According to r2SCAN+rVV10, KNaThF6 (P-3) has a ρ of 5.15 g/cc, an E_hull (compound itself excluded from the hull) of -4 meV atom⁻¹ and an energy of cohesion of 5.43 eV/atom. Experimentally, it has a density of 4.985 g/cm³ (direct density measurement). According to HSE06@PBE, a neutral germanium antisite on the silicon site (Ge_Si) in GeSi2O6 (C2) (36-atom cell) has a computed largest eigenvalue gap in the neighborhood of the Fermi level of 6.439 eV and a computed energy separation between the highest filled and lowest empty states of 6.439 eV. According to GW (G₀W₀@PBEsol), orthorhombic germanium selenide (-2% biaxial strain in the (100) plane) has a computed E_g of 0.37 eV. Experiment gives unstrained GeSe (Pnma) a band gap of 1.0 eV (single crystal, optical absorption). At the r2SCAN+U level, SrTiF4 (I41/amd) shows a computed direct band gap of 2.43 eV.